Crystal & Space group & System & expt. & Method & Result \\
\hline
Al7Se10 & R32 & - & - & a learned potential, harmonic, on a structure that the potential relaxed and DFT didn't & upper-to-lower edge frequency ratio of the lowest phonon band gap (machine-learning potential, 1 if no gap) 1.06; zero-point energy from a machine-learned potential 40.1 meV per atom; vibrational entropy at 298 K from a machine-learning potential 525 J/(mol K) \\
CsOTe$_2$Ti$_2$ & P4/mmm & - & - & a learned potential, quasi-harmonic to first order, at constant pressure, on a structure that the potential relaxed and DFT didn't & molar heat capacity C$_p$ at 300 K using a machine-learning force field 139.2 J/(mol K) \\
wurtzite SZn & P6$_3$mc & at 2.5 GPa & SZn (phase not stated) at ambient pressure: Grüneisen parameter 0.75 (high-temperature value, thermal expansion), heat capacity 45.8 J/(mol K) (CVD material); SZn (wurtzite 2H, P63mc) at ambient pressure: linear thermal expansion coefficient 6.2 10⁻⁶/K (298 K, average coefficient) & PBEsol & lowest optical phonon frequency at Γ (imaginary shown as negative) 66.54 cm-1; orientation-averaged linear thermal expansion coefficient α$_L$(300 K) 4.941 ppm/°C; basal-plane linear expansion coefficient α$_⊥$ at 300 K 5.183 ppm/°C; linear thermal expansion coefficient parallel to the c axis at 300 K 4.455 ppm/°C; thermodynamic Grüneisen parameter γ$_{th}$ at 300 K 0.671; heat capacity at constant pressure (300 K) 44.74 J/(mol K) \\
NaCl-type IK & - & - & linear thermal expansion coefficient 40 10⁻⁶/K (NaCl structure, 283 K, dilatometer), Grüneisen parameter 1.63 (298.15 K, thermodynamic), heat capacity 52 J/(mol K) (270 K), standard entropy 104.3 J/(mol K) (298 K) & PET-OMAD-S (machine-learned potential) & orientation-averaged linear thermal expansion coefficient α$_L$(300 K) 39.87 ppm/°C; thermodynamic Grüneisen parameter γ$_{th}$ at 300 K 1.486; heat capacity at constant pressure (300 K) 51.98 J/(mol K); entropy at 298.15 K 109.92 J/(mol K) \\
FeSi-type RuSi & P213 & - & - & PET-OMAD-S (machine-learned potential) & lowest optical phonon frequency at Γ (imaginary shown as negative) 138.1 cm-1; orientation-averaged linear thermal expansion coefficient α$_L$(300 K) 5.650 ppm/°C; thermodynamic Grüneisen parameter γ$_{th}$ at 300 K 1.212; heat capacity at constant pressure (300 K) 43.88 J/(mol K); entropy at 298.15 K 48.26 J/(mol K) \\
cubic Laves phase Au$_2$Bi & - & - & - & PBEsol & lowest optical phonon frequency at Γ (imaginary shown as negative) 19.00 cm-1; orientation-averaged linear thermal expansion coefficient α$_L$(300 K) 17.12 ppm/°C; thermodynamic Grüneisen parameter γ$_{th}$ at 300 K 3.209; heat capacity at constant pressure (300 K) 78.09 J/(mol K); entropy at 298.15 K 166.86 J/(mol K) \\
Ti3Ni3Sb4 & I-43d & element: Sb & - & a learned potential, harmonic, at constant volume, on a structure that the potential relaxed and DFT didn't & harmonic heat capacity at 298 K by a learned potential 234 J/(mol K) \\
AlB$_6$Ta$_2$ & R$\bar{3}$m & - & - & PBEsol & orientation-averaged linear thermal expansion coefficient α$_L$(300 K) 6.812 ppm/°C; thermodynamic Grüneisen parameter γ$_{th}$ at 300 K 1.780; heat capacity at constant pressure (300 K) 147.42 J/(mol K); entropy at 298.15 K 130.23 J/(mol K) \\
CuLiS & F$\bar{4}$3m & - & - & r2SCAN, harmonic & edge wavenumber ratio ν$_{high}$/ν$_{low}$ for the first gap in the r2SCAN lattice vibration spectrum (1 in the absence of a gap) 1.4; vibrational zero-point energy at the r²SCAN level 43.7 meV per atom; r²SCAN-calculated S$_{vib}$ at 298 K 83.4 J/(mol K); harmonic vibrational heat capacity at 298 K calculated with r2SCAN 65.7 J/(mol K) \\
AuKTe & P6$_3$/mmc & - & - & PBEsol & entropy at 298.15 K 149.25 J/(mol K) \\
O$_{13}$P$_2$Si$_4$ & P$\bar{1}$ & - & - & PBEsol, harmonic, at constant volume & harmonic C$_v$(298 K) from PBEsol 283 J/(mol K) \\
HNaO$_4$S & P1 & - & HNaO4S (P-1): standard entropy 113 J/(mol K) (298 K) & r2SCAN, harmonic & edge wavenumber ratio ν$_{high}$/ν$_{low}$ for the first gap in the r2SCAN lattice vibration spectrum (1 in the absence of a gap) 1.58; vibrational zero-point energy at the r²SCAN level 118.8 meV per atom; r²SCAN-calculated S$_{vib}$ at 298 K 132.3 J/(mol K); harmonic vibrational heat capacity at 298 K calculated with r2SCAN 106.4 J/(mol K) \\
AgMgSb & P4/nmm & - & - & PET-MAD, harmonic (on a structure that the potential relaxed and DFT didn't) & upper-to-lower edge frequency ratio of the lowest phonon band gap (machine-learning potential, 1 if no gap) 1.04; zero-point energy from a machine-learned potential 20.6 meV per atom; vibrational entropy at 298 K from a machine-learning potential 133.5 J/(mol K); harmonic heat capacity at 298 K by a learned potential 72.6 J/(mol K) \\
Cs4KBr5 & R-3m & - & - & r2SCAN+rVV10, harmonic, at constant volume & harmonic vibrational heat capacity at 298 K calculated with r2SCAN 247 J/(mol K) \\
inverse perovskite InNTi$_3$ & - & - & - & PET-OMAD-S (machine-learned potential) & lowest optical phonon frequency at Γ (imaginary shown as negative) 172.4 cm-1; orientation-averaged linear thermal expansion coefficient α$_L$(300 K) 9.072 ppm/°C; thermodynamic Grüneisen parameter γ$_{th}$ at 300 K 1.600; heat capacity at constant pressure (300 K) 108.95 J/(mol K); entropy at 298.15 K 131.30 J/(mol K) \\
InAl3As4 & P-43m & - & - & PBEsol & lowest optical phonon frequency at Γ (imaginary shown as negative) 66.29 cm-1; orientation-averaged linear thermal expansion coefficient α$_L$(300 K) 4.269 ppm/°C; thermodynamic Grüneisen parameter γ$_{th}$ at 300 K 0.560; heat capacity at constant pressure (300 K) 180.80 J/(mol K); entropy at 298.15 K 243.84 J/(mol K) \\